* KPu₂Br₈ (P-1, #2): r2SCAN+U spin polarization of the current 100 %
* C15 EuRh₂: r²SCAN volume 18.2 Å³/atom; vs measured: volume 17.73 Å³/atom (diffraction)
* IrAgCu₂ (P4/mmm, #123), at a pressure of 10 GPa: GGA-PBEsol wavenumber of the lowest-lying optical phonon at the Brillouin zone centre (negative if imaginary) 102.4 1/cm
* neptunium(VI) oxide (NpO₃) (I4/mcm, #140): r2SCAN+U largest sphere-integrated spin magnetisation 0.95 μB, average spin splitting within 1 eV below the valence band maximum 0.047 eV, splitting between spin-up and spin-down bands averaged over the bottom 1 eV of empty states 0.066 eV, ΔE (lowest non-altermagnetic order minus lowest altermagnetic order) 4.4 meV per magnetic atom
* HgAs₂Cl₆ (C2/c, #15): r2SCAN+rVV10 minimum As–Cl interatomic distance 2.18 Å, distance between nearest mercury atoms 2.78 Å
* Hg₁₁Ga₄As₄Br₁₆ (C2/m, #12): r2SCAN+rVV10 shifted to the HSE06 gap refractive index n_b at 589 nm 2.32, real part of the refractive index for E ∥ a at 589 nm 2.39, RI (λ = 589 nm, ⊥ ab plane) 3.23
* Ca3P4 (Fdd2), at 300 K: r²SCAN ω at 50% κ_ph accumulation 65 1/cm, ω at 90% κ_ph accumulation 132 1/cm
* YRh2Pt (R-3m): r²SCAN width of the hyperbolic region 0.00 eV, ⟨ε_2^inter⟩ (800–2500 nm) 66